Computed values

We ran HSE06@PBE on ZnHgSSe [R3m] (-1% uniaxial strain along [11-20]) and found that its calculated minimum vertical band gap is 1.201 eV.

As measured, unstrained BaZr0.5Sn0.5O3 (alloy, Pm-3m) has a band gap of 4.2 eV (UV-vis diffuse reflectance at room temperature). We ran HSE06@PBE on the barium zirconium tin oxide Ba₂ZrSnO₆ [Fm3̄m] (+2% biaxial strain in the (001) plane, other dimensions held) and found that its calculated minimum vertical band gap is 5.102 eV.

When ordered Si₁.₅Ge₀.₅C [Cc] is calculated with PBE+D3 (remark: doubtful: the gap is so narrow that the bands may be crossed or inverted), the calculated minimum vertical band gap is 0.108 eV.

We ran HSE06@PBE on Li₅SbO₅ [C2/m] (+3% uniaxial strain along [001], other dimensions held) and found that its calculated minimum vertical band gap is 4.940 eV.

We ran RPBE on the scandium indium gallium oxide ScInGa₂O₆ [R3] (+1.5% biaxial strain in the (0001) plane) and found that its calculated minimum vertical band gap is 2.681 eV.

When cubic SrF₂ is calculated with r²SCAN0, the calculated minimum vertical band gap is 10.31 eV.

We ran GW (G₀W₀@PBE) on the beryllium zinc sulfide BeZnS₂ [P3m1] (-1.5% biaxial strain in the (0001) plane) and found that its calculated minimum vertical band gap is 4.532 eV.

As measured, bulk In2O3 (Ia-3) has a band gap of 2.6 eV. When the (0001) facet of corundum-type In₂O₃ (4.9 Å film) is calculated with HSE06@PBE, the calculated minimum vertical band gap is 2.539 eV.

As measured, unstrained ZnO (adamantine, P63mc) has a band gap of 3.3 eV (300 K). When wurtzite ZnO (+1.2% biaxial strain in the (0001) plane) is calculated with HSE06@PBE, the calculated minimum vertical band gap is 2.589 eV.

When Pb2ZrTiO6 [R3m] is calculated with PBEsol+U, the calculated minimum vertical band gap is 2.807 eV.

We ran r²SCAN0 on ordered WS₁.₂₅Se₀.₇₅ [Pm] (Pm order with 46% unlike pairs) and found that its calculated minimum vertical band gap is 2.629 eV.

Experiment gives unstrained Zn3As2 (I41/acd) a band gap of 1.0 eV. When Zn3As2 [Ia-3] (-1% biaxial strain in the (001) plane) is calculated with B3LYP (remark: doubtful: the step to a band edge, which was taken from another method's bands, may not hold here), the calculated minimum vertical band gap is 1.206 eV.

When marcasite-type OsP₂ is calculated with B3PW91, the calculated minimum vertical band gap is 2.263 eV.

When alpha-Mg₃Sb₂ (-1% uniaxial strain along [11-20]) is calculated with HSE06@PBE, the calculated minimum vertical band gap is 1.790 eV.

We ran GW (G₀W₀@PBEsol) on ordered Si₀.₅Ge₀.₅ [R3̄m] and found that its calculated minimum vertical band gap is 1.571 eV.

We ran RPBE on Li₂SbBiO₆ [R3] and found that its calculated minimum vertical band gap is 1.936 eV.

When ZrSSe [C2/m] is calculated with r²SCAN+D3(BJ), the calculated minimum vertical band gap is 0.981 eV.

As measured, BN (hexagonal (h-BN), P63/mmc) has a smallest direct gap of 6.4 eV (film, 300 K, photocurrent spectroscopy). We ran HSEsol on cubic BN and found that its calculated minimum vertical band gap is 10.49 eV.

In experiments on GaP (wurtzite, P63mc), the band gap is 2.13 eV (nanostructure, 4 K). We ran HSE06@PBE on wurtzite GaP [P63mc] (+4.5% biaxial strain in the (11-20) plane, other dimensions held) and found that its calculated minimum vertical band gap is 1.712 eV.

We ran PBE+D3(BJ) on Mg₂Cd₂Se₃Te [P3m1] and found that its calculated minimum vertical band gap is 0.929 eV.

When GaAlNP [P3m1] (+2% biaxial strain in the (0001) plane, other dimensions held) is calculated with HSE06, the calculated minimum vertical band gap is 0.165 eV.

Experiment gives unstrained BeSe (zincblende, F-43m) a smallest direct gap of 5.5 eV (direct gap at zone centre). When B3 BeSe (+1.5% uniaxial strain along [111], other dimensions held) is calculated with HSE06@PBE, the calculated minimum vertical band gap is 5.250 eV.

We ran r2SCAN on KAsF₆ [R3̄m] and found that its calculated minimum vertical band gap is 5.888 eV.

When GaB₂N₂P [I4̄m2] (+1.2% biaxial strain in the (001) plane) is calculated with r2SCAN, the calculated minimum vertical band gap is 1.232 eV.

When the barium lead zirconium oxide Ba₂PbZr₃O₉ [P4/mmm] (at 2.5 GPa) is calculated with PBEsol, the calculated minimum vertical band gap is 3.426 eV.

We ran GW (G₀W₀@PBE) on ordered AlAs₀.₅P₀.₅ [R3m] and found that its calculated minimum vertical band gap is 2.965 eV.

When ordered In₁.₅Ga₀.₅O₃ [R3] is calculated with HSE06@PBE, the calculated minimum vertical band gap is 2.680 eV.

We ran HSE06@PBE on Rb₃Cl₂I [P6̄m2] and found that its calculated minimum vertical band gap is 4.536 eV.

As measured, InSe (P63/mmc) has a band gap of 1.34 eV (as the energy of the lowest free exciton, at 17 K, by optical absorption, on a single crystal). When a two-dimensional (2D) nanosheet of beta-InSe (2 layers) is calculated with HSE06@PBE, the calculated minimum vertical band gap is 1.754 eV.

When B₂NP [P4̄m2] is calculated with B3LYP, the calculated minimum vertical band gap is 2.252 eV.

When wurtzite BeS [P6₃mc] is calculated with PBE0@PBE, the calculated minimum vertical band gap is 6.973 eV.

When ordered W₀.₂₅Mo₀.₇₅Se₂ [Pmm2] is calculated with LDA, the calculated minimum vertical band gap is 1.155 eV.